At the DFT-r2SCAN level, Zr5Sn2Ge2 (space group Cmce, no. 64) shows a reflectance (λ = 450 nm) of 43 %, a reflectance (λ = 550 nm) of 45 %, a reflectance (λ = 633 nm) of 46 % and a reflectance (λ = 650 nm) of 46 %.
At the DFT-r2SCAN level, Mg2(PO4)(OH) (space group Pnma, no. 62) shows a bulk elastic modulus of 113 GPa.
According to DFT-r2SCAN, ScAl2Si (space group I4/mmm, no. 139) has a real part of the dielectric function at 633 nm of 3.5 and an imaginary relative permittivity (2nk) at 633 nm of 29.
At the DFT-r2SCAN level, TiAgSn (space group P6_3/mmc, no. 194) shows a calculated bandgap energy of 0.00 eV.
According to r2SCAN+rVV10, In4Se3 (100) on top of AlGaAs2 (001) [zincblende (100)], lattice match 2 has an interface separation energy of 0.772 J m-2 and a shortest interatomic distance across the interface of 2.45 Å.
According to r2SCAN+rVV10, Rb2SiTe2S (space group P-1, no. 2) has an electron effective mass m* of 1.10 m_0.
According to DFT-r2SCAN, LaTaN3 (001) (space group P2_1/c, no. 14) (remark: may be polar) has a surface energy γ of 1.40 J m-2.
At the r2SCAN+rVV10, against HSE06's band edges level, an interstitial C atom (C_i) in ordered ZnSnSb0.5P1.5 (space group C2, no. 5) shows a donor level below the CBM of 0.57 eV, an acceptor transition level relative to the valence band maximum of 0.68 eV and a deepest defect level measured from the nearest band edge of 0.48 eV.
According to DFT-r2SCAN, Al3PAs2 (space group I-4m2) has a formation energy of -0.66 eV atom⁻¹.
At the DD-RSH-CAM level, a substitutional F impurity at the O site (F_O) in Sr3Ga3SbSi2O14 (space group P321, no. 150) (Wyckoff 2d, x = 1/3, y = 2/3, z = 0.78) shows an ε(1+/1−) − Ev of 6.69 eV and an Ec − ε(1+/1−) of 0.90 eV.
At the DFT-HSE06 level, β-Li3PO4 (space group Pmn2_1, no. 31) shows a calculated bandgap energy of 8.01 eV. Experiment gives Li3PO4 (Pnma) an optical gap of 8.16 eV (single crystal, 293 K, optical absorption edge at K = 100 cm-1).
At the r2SCAN0 level, Y8Sc7CrO24 (space group P-1, no. 2) (remark: the magnetic order is undecided) shows a maximum on-site magnetic moment of 2.47 μ_B, a spontaneous magnetization of 0.07 T and a lowest energy among non-FM spin configurations, referenced to FM of 0.0 meV per magnetic atom.
At the DFT-r2SCAN level, NaEu2AlP3 (space group C2/m, no. 12) shows a n(Eu 5d) per atom summed over filled states of 1.5, a n(Eu 4f) per atom summed over filled states of 6.9, a centre of gravity of the occupied Eu 4f states with respect to the Fermi energy of -0.29 eV, a n(Al 3p) per atom summed over filled states of 1.8, a n(P 3p) per atom summed over filled states of 4.0 and a centre of gravity of the occupied P 3p states with respect to the Fermi energy of -3.07 eV.
At the strained cells' levels (r2SCAN, without spin-orbit coupling) level, In2GaAlSiTe4 (space group P1, no. 1) shows an electron deformation potential of 2.2 eV.
According to DFT (LDA), ZnGa2Se2S2 (space group C2, no. 5) has an atomic volume of 21.2 Å3/atom.
According to DFT-HSE06, a vacant Bi site (Va_Bi) in BiPS4 (space group Ibca, no. 73) (8e Wyckoff site, (x, y, z) = (0, 0.25, 0.36)) (remark: further charges may be stable) has an ε(3+/1+) − Ev of 0.55 eV, an Ec − ε(3+/1+) of 1.74 eV, an ε(1+/3−) − Ev of 1.20 eV and an Ec − ε(1+/3−) of 1.08 eV.
At the r2SCAN+rVV10 with HSE06 band edges level, a Bi interstitial (Bi_i) in BiTeI (space group P2_1/m, no. 11) (in equilibrium with the competing phases the host would decompose into) (remark: further charges may be stable; From another starting structure this defect rearranged the whole cell, so a lower form exists, its energies are upper limits, and its levels may be wrong) shows a formation energy with the Fermi level at midgap of 1.21 eV.
According to DFT-r2SCAN, MgHf4In5 (space group P4/mmm, no. 123) has an average interband ε₂ between 800 and 2500 nm of 33.
At the DFT-HSE06 level, Cu3TaS3Te (space group R3m, no. 160) ([1-100] axis strained uniaxially by -1%) shows a calculated bandgap energy of 2.48 eV.
According to r2SCAN+U and HSE06, Ca4Al3CrSiBO14 (space group P1) (remark: signs depend on the cell's orientation) has a piezoelectric strain coefficient d11 of -0.6 pC/N, a piezoelectric strain coefficient d12 of -0.3 pC/N, a piezoelectric strain coefficient d13 of -0.6 pC/N, a piezoelectric strain coefficient d14 of -2.2 pC/N, a piezoelectric strain coefficient d15 of -6.1 pC/N and a piezoelectric strain coefficient d16 of 1.2 pC/N.
According to DFT-r2SCAN, V2IrGa (space group Immm, no. 71) has a C_abs/V of a small sphere in water (400–700 nm) of 10 μm²/μm³ and a C_abs/V of a small sphere in water (700–1350 nm) of 3.7 μm²/μm³.
According to r2SCAN+rVV10 shifted to the HSE06 gap, C6H6N6O3 (space group P2_1/m, no. 11) has an optical absorption edge at 1 μm⁻¹ (direct transitions only) of 3.38 eV, a calculated absorption onset energy minus bandgap of 0.11 eV, an optical absorption edge at 10 μm⁻¹ (direct transitions only) of 3.60 eV, a direct optical absorption coefficient α at λ = 589 nm of 0.00 per μm and an ideal solar cell efficiency η (thickness L = 0.5 μm, direct absorption) of 1.8 %.
According to DFT-r2SCAN, Cr4SbSe8 (space group R-3m, no. 166) has an average Bader volume per Cr atom of 10.6 Å^3, an average Bader volume per Sb atom of 21.5 Å^3 and an average Bader volume per Se atom of 29.7 Å^3.
At the DFT-r2SCAN level, RbZrTi4NbSi10As2 (space group Pmm2, no. 25) shows a ρ_calc of 4.67 g cm⁻³, an energy above the lowest-energy combination of other phases of 35 meV per atom, an E_coh per atom of 5.03 eV atom⁻¹ and a DOS(EF) of 0.21 per eV per atom.
At the DFT-r2SCAN level, Ir substituting for Cu in ilmenite-type CuVO3 (space group R-3) (1 in 8) shows a M_tot per cell of 2 μ_B and a highest spin magnetic moment among all atomic sites of 0.699 μ_B.
At the DFT-r2SCAN level, paraelectric Sn2P2S6 shows a heat capacity per unit mass at constant volume and 298 K of 0.441 J/g·K.
At the DFT-r2SCAN level, CaMg2Ti2O7 (space group Cmc21) shows a 44 component of the elastic stiffness tensor in Voigt notation of 93.4 GPa, a 55 component of the elastic stiffness tensor in Voigt notation of 105 GPa and a 66 component of the elastic stiffness tensor in Voigt notation of 111 GPa.
According to DFT-r2SCAN, TaNi2B4 (space group Immm) has an interband imaginary permittivity ε″ at 3 eV of 14 and an interband imaginary permittivity ε″ at 5 eV of 11.
According to DFT-PBEsol, Rh2O3(II)-type In2O3 (+1.5% [010] uniaxial strain, lateral dimensions fixed) (remark: doubtful) has a total (electronic + ionic) dielectric constant of 15.2.
At the r2SCAN with HSE06 band edges level, a Cr interstitial (Cr_i) in AgBiCr2O8 (space group I-4, no. 82) (in equilibrium with the competing phases the host would decompose into) (remark: further charges may be stable; By its imaginary polar vibration the perfect crystal would distort at 0 K, and these numbers are for the undistorted form) shows a formation energy E_f of the defect with charge 0 for a Fermi level at the top of the valence band of 2.48 eV.
At the r2SCAN+D3(BJ) level, a sheet of NbSn3S8 (space group P2/m) (2 layers) shows a cleavage energy of 0.31 J m-2.
At the DFT-r2SCAN level, the (011) surface of TaW2Mo (space group Immm) (ending in half a plane of Mo over W) shows a work function φ of 3.65 eV.